{"formula": "Ni", "sg": "R-3m", "case": "(10-11) surface, 10.5 Å film", "xc": "DFT (PBEsol)", "total magnetic moment per atom [μB/atom]": 0.67}
{"formula": "Rb3PuF6", "sg": "C2", "xc": "r2SCAN meta-GGA", "total magnetic moment per atom [μB/atom]": 0.50}
{"formula": "Ti2NbSSe5", "sg": "P3m1", "case": "+3% (0001) biaxial strain", "xc": "HSEsol", "calculated energy gap [eV]": 0.00}
{"formula": "RbK2Sn2Cl7", "sg": "Imm2", "xc": "HSE06 hybrid DFT", "calculated energy gap [eV]": 2.99}
{"formula": "Nb4VC5", "case": "(110) film, about 9 Å thick ({321} on the underlying cubic axes), with Mo for the outermost Nb", "xc": "HSE06 hybrid DFT", "electronic density of states near the Fermi level (within about 0.2 eV) [states/eV per atom]": 0.322}
{"formula": "wurtzite boron monophosphide", "sg": "P63mc", "expt.": "BP (F-43m): linear thermal expansion coefficient = 3.6 10⁻⁶/K (300 K)", "xc": "r2SCAN meta-GGA", "average linear thermal expansivity at room temperature [ppm/°C]": 3.1, "mean α_L (300–1000 K) [ppm/°C]": 5.1, "coefficient of thermal expansion at room temperature in the full quasiharmonic approximation [ppm/°C]": 3.1, "thermodynamic Gruneisen parameter (300 K)": 0.75, "thermal pressure coefficient at room temperature [MPa/K]": 1.5, "relative volume increase due to zero-point motion [% of volume]": 0.86}
{"formula": "YTl2NaBr6", "sg": "P21/c", "xc": "r2SCAN+rVV10", "formation energy [eV/atom]": -1.61}
{"formula": "MoPt2-type Pt2W", "case": "under 8 GPa pressure", "xc": "PET-OMAD-S (machine-learned potential)", "remark": "without LO-TO splitting", "highest optical phonon frequency at Γ [cm⁻¹]": 198}
{"formula": "Zn2Y7Te2", "sg": "Imm2", "xc": "r2SCAN meta-GGA", "Y 4d contribution to N(E_F) in states per eV per Y atom": 0.92, "Zn 3d contribution to N(E_F) in states per eV per Zn atom": 0.017, "Te 5s contribution to N(E_F) in states per eV per Te atom": 0.008, "Te 5p contribution to N(E_F) in states per eV per Te atom": 0.044}
{"formula": "TiIn2NiO6", "sg": "R3", "xc": "r2SCAN+U", "E_hull [meV per atom]": 48, "ρ [g cm⁻³]": 6.34}
{"formula": "AuRhV6", "sg": "Pm-3", "xc": "r2SCAN meta-GGA", "formation energy [eV/atom]": -0.22}
{"formula": "BaRu2AsP", "sg": "I4mm", "xc": "HSE06 hybrid DFT", "calculated energy gap [eV]": 0.00}
{"formula": "Zn2CdBeSe4", "sg": "Cm", "xc": "DFT (PBEsol)", "lowest Γ-point phonon frequency excluding acoustic modes (imaginary reported as negative) [cm⁻¹]": 44.41, "direction-averaged optical dielectric constant": 7.183, "n_∞ (orientational average)": 2.680}
{"formula": "Sr4Nb2O9", "sg": "P-1", "xc": "r2SCAN meta-GGA", "elastic shear modulus [GPa]": 52.9, "Young's modulus [GPa]": 138, "Poisson's ratio": 0.30, "ρ [g cm⁻³]": 5.21, "B [GPa]": 116, "universal anisotropy index A^U": 0.70}
{"formula": "BaSi2", "sg": "P4332", "expt.": "BaSi2 (Pnma): band gap = 1.24 eV (diffuse reflectance)", "xc": "GW (G0W0@HSE06)", "calculated energy gap [eV]": 0.44}
{"formula": "Bi3Pd2", "sg": "R-3c", "xc": "r2SCAN+rVV10", "resistivity–mean free path product along the worst axis [×10⁻¹⁶ Ω m²]": 17.0}